Simulation summary

tetragonal Rh2GdB2C (I4/mmm) | DFT-r2SCAN | Gd 5d partial density of states at the Fermi level per eV per Gd atom 0.24 | Gd 4f partial density of states at the Fermi level per eV per Gd atom 0.035 | Rh 4d partial density of states at the Fermi level per eV per Rh atom 0.50 | B 2p partial density of states at the Fermi level per eV per B atom 0.15 | C 2p partial density of states at the Fermi level per eV per C atom 0.27
tetragonal FeTa2B2 (P4/mbm) | DFT-r2SCAN | volume per atom 11.2 Å^3/atom
orthorhombic Hg2K (Imma) | DFT-r2SCAN | unscreened plasma frequency 4.15 eV | root mean square (RMS) electron velocity on the Fermi surface 6.12 ×10⁵ m/s | λ × ρ0 19.0 ×10⁻¹⁶ Ω m² | ωp,min 3.76 eV | Drude plasma energy (maximum over directions) 4.51 eV | product of resistivity and electron mean free path along the most favourable axis 16.4 ×10⁻¹⁶ Ω m²
orthorhombic Al10Ni2Y (Cmcm) | DFT-r2SCAN | unscreened intraband plasma energy 3.89 eV | smallest principal Drude plasma energy ħω_p 3.03 eV | lowest volume plasmon energy Ep 16.18 eV | plasmonic quality factor −ε1/ε2 at 633 nm 0.37 | solar absorptivity of the opaque material 29 % | visible light transmittance of a 10 nm film 14 %
Hf3N (P6322) | PBEsol with spin–orbit coupling | median phonon energy weighted by contribution to the resistivity at 77 K 12 meV
Sc2SbTe (P4/mmm), S substituting for Te, 1 in 8 | HSE12s (remark: doubtful) | near-Fermi-level density of states (DOS, window half-width ≈ 0.4 eV) 0.359 states/eV per atom
monoclinic NbBaKSe4 (P2_1/m) | DFT-HSE06 | theoretical lowest direct bandgap 2.47 eV | theoretical electronic band gap Eg with SOC included 2.44 eV
tetragonal Hg4Na2K (I4/mmm) | DFT-r2SCAN | DOS at the Fermi level 0.37 per eV per atom
tetragonal InZnPt6 (P4/mmm) | DFT-r2SCAN | interband imaginary permittivity ε″ at 3 eV 14 | interband imaginary permittivity ε″ at 5 eV 6.1
monoclinic CaTlNaO3 (P2_1/m) | DFT-r2SCAN | energy above hull (E_hull) 25 meV atom⁻¹ | E_coh 4.15 eV/atom | mass per unit volume 6.38 g/cm³ | DFT+SOC formation energy -1.841 eV/atom
Zn2Sn3O8 (C2/m) | DFT-r2SCAN | theoretical lowest direct bandgap 2.11 eV | theoretical electronic band gap Eg with SOC included 2.12 eV
trigonal Cd2K3RbH8 (P-3m1) | DFT-r2SCAN | energy spacing of the two uppermost valence bands 0.19 eV
monoclinic OsBaO4Br (C2/m) | r²SCAN+rVV10 | average QTAIM atomic volume of Ba 25.2 Å³ | average QTAIM atomic volume of Os 13.0 Å³ | average QTAIM atomic volume of O 17.9 Å³ | average QTAIM atomic volume of Br 40.8 Å³
tetragonal GaTlNaKF6 (P4_2/mmc) | DFT-r2SCAN | magnetic moment per atom 0.00 Bohr magnetons per atom
ceria (CeO2), holes | HSE06 with spin–orbit coupling | Seebeck coefficient α for a doping density of 1e+18/cm³ at 900 K 894 uV/K | Seebeck coefficient α for a doping density of 1e+19/cm³ at 900 K 696 uV/K | Seebeck coefficient α for a doping density of 1e+20/cm³ at 900 K 498 uV/K | Seebeck coefficient α for a doping density of 1e+21/cm³ at 900 K 301 uV/K
Zn2(AsO4)(OH) (Pnnm) | r²SCANh | volume per atom 11.8 Å^3/atom; vs experiment: volume = 11.88 Å³/atom (diffraction)
rhombohedral HgBHS (R3m) | r²SCAN+rVV10 | volume per atom 15.8 Å^3/atom
tetragonal AgRu2Hf3 (P4/mmm) | DFT-r2SCAN | 5d orbital population per Hf atom (occupied states) 2.9 | band center ε_5d − EF of occupied Hf states -2.77 eV | 4d orbital population per Ru atom (occupied states) 7.4 | band center ε_4d − EF of occupied Ru states -2.93 eV | 4d orbital population per Ag atom (occupied states) 9.7 | band center ε_4d − EF of occupied Ag states -5.54 eV
β-Ba3YB3O9, (11-20) facet | DFT-r2SCAN | surface energy 0.84 J/m²
tetragonal AuMn2Ge (P4/mmm) | PET-OMat-S (machine-learned potential) | E_form 0.02 eV/atom
tetragonal Sn2YGe (P4/mmm) | DFT-r2SCAN | unscreened intraband plasma energy 7.48 eV | smallest principal Drude plasma energy ħω_p 7.28 eV | lowest volume plasmon energy Ep 14.48 eV | plasmonic quality factor −ε1/ε2 at 633 nm 0.72 | solar absorptivity of the opaque material 23 % | visible light transmittance of a 10 nm film 16 %
Sr2Mg4Zn3Al (P-4m2) | DFT-r2SCAN | lightness (L*) 82 | a* coordinate in CIELAB color space 5 | CIELAB b* (+ yellow, − blue) 3 | CIE 1976 a,b chroma 6
rhombohedral PtNiTe3 (R-3m) | r²SCAN+rVV10 | width of the hyperbolic region 0.00 eV | interband ε2 averaged over 800–2500 nm 43
triclinic C10H22Br2N4O2 (P-1) | r²SCAN+rVV10 | modulus of rigidity 7.6 GPa | Young's modulus (Y) 20.0 GPa | Poisson's coefficient ν 0.32 | mass per unit volume 1.85 g/cm³ | bulk modulus B 17.7 GPa | universal elastic anisotropy (AU) 1.7
orthorhombic Au2O3 (Fdd2), T = 300 K | DFT-r2SCAN | median speed of the phonons responsible for heat conduction along the hardest heat-flow direction 1.3 km/s | median lifetime of phonons carrying heat along the worst-conducting direction 70 ps
BaHf15O31 (P1) | DFT-r2SCAN | modulus of rigidity 84 GPa | Young's modulus (Y) 220 GPa
amorphous HfSiO4, Cr on Si's site | DFT-HSE06 (remark: this method missed its lab check; a learned potential made the glass) | trap level σ over sites (vertical transition +1 → 0, energies from Ev) 0.38 eV | trap level σ over sites (vertical transition 0 → -1, energies from Ev) 0.35 eV | trap level σ over sites (vertical transition -1 → 0, energies from Ev) 0.38 eV | trap level σ over sites (vertical transition -2 → -1, energies from Ev) 0.28 eV
trigonal ordered Si0.5Ge0.5 (P-3m1) | GFN1-xTB (tight binding) | volume per atom 23.1 Å^3/atom
triclinic C4H9N3O6 (P1) | r²SCAN+rVV10 | volume per atom 9.0 Å^3/atom; vs experiment: volume = 9.49 Å³/atom (293 K, diffraction)
tetragonal MoTa6 (I4/mmm), ε_biax = -4.5% in the (110) plane | DFT-r2SCAN | volume per atom 17.0 Å^3/atom
trigonal InGeSe3 (P-31m) | r²SCAN+rVV10 | Ge quadrupolar coupling magnitude 32.6 MHz | highest NQR transition frequency for Ge 5.43 MHz | electric field gradient Vzz at Se 24.0 ×10²¹ V/m² | ηQ(Se) 0.02
monoclinic CsMo2O11P2 (P2_1/c) | r²SCAN+U | largest on-site spin moment (sphere-integrated) 0.43 Bohr magnetons | stabilization energy of the best altermagnetic state over the best competing magnetic state -3.1 meV per magnetic atom